First-principles data

Mn$_2$N$_6$Sr$_5$ (C2/c, no. 15) by r²SCAN -> nearest neighbours (Mn–N) 1.77 Å, nearest neighbours (Sr–N) 2.51 Å
A15 AuTa$_3$, -1% biaxial strain in the (001) plane by EAM (force field) -> volume 18.7 Å³ per atom [experiment: unstrained AuTa3 (Pm-3n): volume 17.78 Å³/atom (diffraction)]
Al$_3$Ni$_5$ (Cmmm, no. 65), at 600 K by r²SCAN -> frequency below which heat is carried (50%) 101 cm-1, frequency below which heat is carried (90%) 181 cm-1
a-Zn$_{0.78}$In$_{0.22}$O$_{1.11}$ by r2SCAN+rVV10 (remark: a learned potential made the glass) -> density 5.852 g/cm³, Young's modulus 90.339 GPa, mean coordination of the cations 4.388, mean bond length 2.031 Å, formation energy -1.565 eV/atom
Mn3SnO8 (P63mc), at 600 K by r2SCAN+U -> median free path (heat carriers) 58 nm, median speed (heat carriers) 3.5 km/s, median lifetime (heat carriers) 17 ps
Ge$_2$PdSn$_3$Sr$_3$ (P$\bar{6}$2m, no. 189) by r²SCAN -> reflectance (450 nm) 51 %, reflectance (550 nm) 50 %, reflectance (633 nm) 54 %, reflectance (650 nm) 55 %
B$_2$Ir$_3$Lu (P6/mmm, no. 191) by r²SCAN (remark: metallic, and in good metals electrons carry most of the heat) -> bulk over shear modulus 2.00, longitudinal sound speed 5.27 km/s, transverse sound speed 2.89 km/s, mean sound speed 3.22 km/s, Debye temperature 406 K, minimum lattice thermal conductivity 1.1 W/(m K)
CdIn$_4$P$_4$S (R3m, no. 160), (01$\bar{1}$20) facet, terminated by CdIn$_4$P$_4$S over CdIn$_4$P$_4$S, from the bulk band edges by HSE -> surface electron affinity 4.21 eV
Sr2CuNpO6 (C2/m), 237Np Mössbauer spectrum by r²SCAN -> isomer shift against NpAl2 (Np) -61 mm/s
film of Fe(110) on TiO$_2$(110) (brookite structure) by r2SCAN+rVV10 (remark: this method failed a lab check: a work of adhesion's change between two substrates) -> work of separation 1.65 J/m², work of adhesion (at most twice the metal's surface energy) 1.65 J/m², contact angle 115 degrees
hexagonal AlO$_3$Y, on the r2SCAN structure by HISS -> calculated least direct gap 6.73 eV
ClFr$_5$I$_4$ (Immm, no. 71) by r2SCAN+rVV10 -> nearest neighbours (Fr–Cl) 3.58 Å, nearest neighbours (Fr–I) 3.86 Å